{"formula": "monoclinic Rb3Ca2UO6", "sg": "C2/m, #12", "xc": "r2SCAN+U", "number of electrons in occupied 2p states per O atom": 5.1, "normalized first moment of the occupied O 2p projected density of states about the VBM [eV]": -2.60}
{"formula": "orthorhombic PdNO2F6", "sg": "Cmmm, #65", "case": "at a pressure of 1.5 GPa", "xc": "AM05", "average DOS within approximately ±0.2 eV of the Fermi level [states/eV per atom]": 0.628, "DOS spin polarization near E_F [%]": -61.06, "largest on-site spin moment [μB]": 0.386}
{"formula": "monoclinic CrAs4", "sg": "C2/c, #15", "xc": "r2SCAN", "DOS at E_F [per eV per atom]": 0.37}
{"formula": "monoclinic Fe5O3F7", "sg": "C2, #5", "xc": "r2SCAN+U", "average net Bader charge per Fe atom [e]": 1.84, "average net Bader charge per O atom [e]": -1.22, "average net Bader charge per F atom [e]": -0.79}
{"formula": "triclinic C9H13CuN4S4", "sg": "P-1, #2", "xc": "r2SCAN+rVV10 shifted to the HSE06 gap", "theoretical onset energy in excess of the band gap E_g [eV]": 0.05, "ideal PCE at 0.5 μm absorber thickness (direct transitions only) [%]": 24.0}
{"formula": "monoclinic Pd2Fe3Co2", "sg": "Cm, #8", "case": "with the lattice vectors of Mn2Fe3Co2", "xc": "r2SCAN", "net magnetic moment μ [μB/atom]": 1.9}
{"formula": "Sc2PdZn", "sg": "Fm-3m", "xc": "r2SCAN", "volume [Å^3/atom]": 18}
{"formula": "triclinic Ag2Mn3(P2O7)2", "sg": "P-1, #2", "xc": "r2SCAN+U", "modulus of elasticity in shear [GPa]": 34.2, "E-modulus [GPa]": 92.1, "transverse contraction ratio": 0.35, "calculated density [g/cm³]": 4.42, "bulk modulus [GPa]": 100, "universal anisotropy index (5G_V/G_R + K_V/K_R − 6)": 0.74}
{"formula": "orthorhombic Mg8Zn2Al", "sg": "Immm, #71", "xc": "r2SCAN", "formation enthalpy [eV per atom]": 0.0}
{"formula": "tetragonal La2Pd4ZnAl3", "sg": "P-4m2, #115", "xc": "r2SCAN", "EFG V_zz (La) [×10²¹ V/m²]": -3.69, "asymmetry parameter of the electric field gradient at La": 0.08, "magnitude of the La quadrupole coupling constant [MHz]": 18.4, "highest NQR transition frequency for La [MHz]": 3.93, "EFG V_zz (Zn) [×10²¹ V/m²]": 4.08, "asymmetry parameter of the electric field gradient at Zn": 0.00}
{"formula": "Sn3Ge8Si", "sg": "P3m1", "case": "+2.25% shear strain between [11-20] and [0001]", "xc": "PET-MAD-S 1.6 (machine-learned potential)", "lowest zone-center optical phonon frequency (negative if imaginary) [cm^-1]": 32.42}
{"formula": "tetragonal Ca5As3F", "sg": "I4/mcm, #140", "xc": "r2SCAN shifted to the HSE06 gap", "theoretical onset energy in excess of the band gap E_g [eV]": 0.16, "photon energy at which the direct absorption coefficient reaches 10 μm⁻¹ [eV]": 2.21, "direct-transition absorption coefficient α(589 nm) [per μm]": 6.5, "ideal PCE at 0.5 μm absorber thickness (direct transitions only) [%]": 27.6}
{"formula": "ScAsTe", "sg": "P4/nmm", "xc": "r2SCAN+rVV10", "formation enthalpy [eV per atom]": -1.1}
{"formula": "tetragonal SrCuMg30O32", "sg": "P4/mmm, #123", "xc": "r2SCAN+U", "⟨V_Bader⟩(Sr) [Å3]": 13.1, "⟨V_Bader⟩(Cu) [Å3]": 8.8, "⟨V_Bader⟩(Mg) [Å3]": 4.5, "⟨V_Bader⟩(O) [Å3]": 14.2}
{"formula": "monoclinic La6Ge2TeSe3", "sg": "C2/m, #12", "xc": "r2SCAN+rVV10", "formation enthalpy [eV per atom]": -1.8}
{"formula": "orthorhombic Ca3SiO", "sg": "Imma, #74", "xc": "GW (G0W0@r2SCAN)", "theoretical smallest direct band-gap energy E_g,dir [eV]": 0.83, "quasiparticle weight at the valence band maximum": 0.70, "Z(CBM)": 0.71, "experiment": "band gap 0.87 eV (powder, diffuse reflectance)"}